[measured] Y3Ga5O12 (garnet, Ia-3d, Z = 8, single crystal): volume of the conventional unit cell = 1856 Å³, or 11.60 Å³ per atom
[measured] Fe2Re3 (β-Mn type, P4132, Z = 4, approximately stoichiometric, X-ray diffraction): volume of the conventional unit cell = 265.8 Å³, or 13.29 Å³ per atom
[measured] C7H8N2O (P21, 36 atoms per cell, 100 K, diffraction): volume of the conventional unit cell = 340.3 Å³, or 9.45 Å³ per atom
[measured] Sb (rhombohedral, R-3m, hexagonal axes, 6 atoms per cell, 298 K): volume of the conventional unit cell = 181.2 Å³, or 30.20 Å³ per atom
[measured] C8H7IO2Ru (P-1, Z = 2, 150 K, diffraction): volume of the conventional unit cell = 491.5 Å³, or 12.93 Å³ per atom
[measured] GdZn (CsCl type, Pm-3m, 2 atoms per cell, 298 K): volume of the conventional unit cell = 47.01 Å³, or 23.50 Å³ per atom
[measured] LuMn6Ge6 (P6/mmm, 13 atoms per cell, diffraction): volume of the conventional unit cell = 190.1 Å³, or 14.62 Å³ per atom
[measured] TaCo2 (γ, hexagonal, P63/mmc, Z = 8): volume of the conventional unit cell = 295 Å³, or 12.29 Å³ per atom